Simulation summary

GW (G₀W₀@r2SCAN) gives aluminum nitride (AlN) in R3m a computed least direct gap of 6.31 eV, a quasiparticle weight at valence top of 0.80 and a quasiparticle weight at conduction bottom of 0.84. As measured, AlN (F-43m) has a smallest direct gap of 5.93 eV (film, spectroscopic ellipsometry). HSE06 gives C4H4N2S2 in P21/c a computed least direct gap of 3.37 eV and a computed band gap with spin-orbit coupling of 3.28 eV. HSE06 gives Ba2MoN3 in P-1 a computed least direct gap of 1.37 eV and a computed band gap with spin-orbit coupling of 1.35 eV. HSE06 predicts that the sodium lanthanum indium chloride Na2LaInCl6 in R3 has a computed least direct gap of 4.58 eV and a computed band gap with spin-orbit coupling of 4.49 eV.